Yb2UTaO6 (space group C2/m) by HSE06 -> theoretical band gap 0.5 eV
Na2USnSe4 (space group P2/m) by HSE06 -> theoretical band gap 1.5 eV
CsYMnCl6 (space group P312) by HSE06 -> theoretical band gap 5.4 eV
Au3SbSe4 (space group P-1) by r2SCAN+rVV10 -> theoretical band gap 0.5 eV
Y2PdCu3Ga4 (space group P-4m2) by HSE12s -> theoretical band gap 0.0 eV
BiV0.5As0.5O4 (space group I41/a), random alloy by HSE06 -> theoretical band gap 3.7 eV
Li2PoO4 (space group P4_122) by HSE06 -> theoretical band gap 2.6 eV
α-CF4 (space group C2/c), external pressure of 8 GPa by PBEsol+D3 -> theoretical band gap 11.0 eV
perovskite NdRhO3 (space group Pnma) by HSE06 (remark: 4f levels left out) -> theoretical band gap 2.3 eV
chalcopyrite CuAlSe2 (space group I-42d) by B3LYP -> theoretical band gap 2.4 eV [experiment: band gap 2.67 eV (direct)]
SiPtO4 (space group I4_1md) by SG4 -> theoretical band gap 1.1 eV
KLuTe2 (space group R-3m) by HSE12s -> theoretical band gap 2.1 eV
SO2 (space group Aea2), external pressure of 1 GPa by GW (G0W0 from r2SCAN) -> theoretical band gap 6.4 eV
ScTa2S6 (space group C2/m) by r2SCAN+rVV10 -> theoretical band gap 0.0 eV
C22H24N4O4Zn (space group P-1) by HSE06 -> theoretical band gap 2.5 eV
monoclinic Li2ZrO3 (space group C2/c) by HSE06 -> theoretical band gap 5.5 eV [experiment: smallest direct gap 5.5 eV (powder, UV-vis diffuse reflectance)]
CoFeCrO4 (space group Imma) by r2SCAN+U -> theoretical band gap 1.9 eV
CdZn5S4Te2 (space group P3m1) by PBEsol (remark: doubtful: the gap is so narrow that the bands may be crossed or inverted) -> theoretical band gap 0.1 eV
Hf2Ni3Si4 (space group Cmce) by r²SCAN -> theoretical band gap 0.0 eV
MgPd5Bi (space group P4/mmm) by r²SCAN -> theoretical band gap 0.0 eV
CuMn2(AsO4)2 (space group P-1) by r2SCAN+U -> theoretical band gap 1.3 eV
AuAlSiSe4 (space group I-4) by r²SCAN -> theoretical band gap 1.7 eV
BaSr3P2Br2 (space group Cm) by r2SCAN+rVV10 -> theoretical band gap 1.7 eV
Pb3CdSnTe5 (space group R-3m), R3m order with 14% unlike pairs by HSE06 -> theoretical band gap 0.7 eV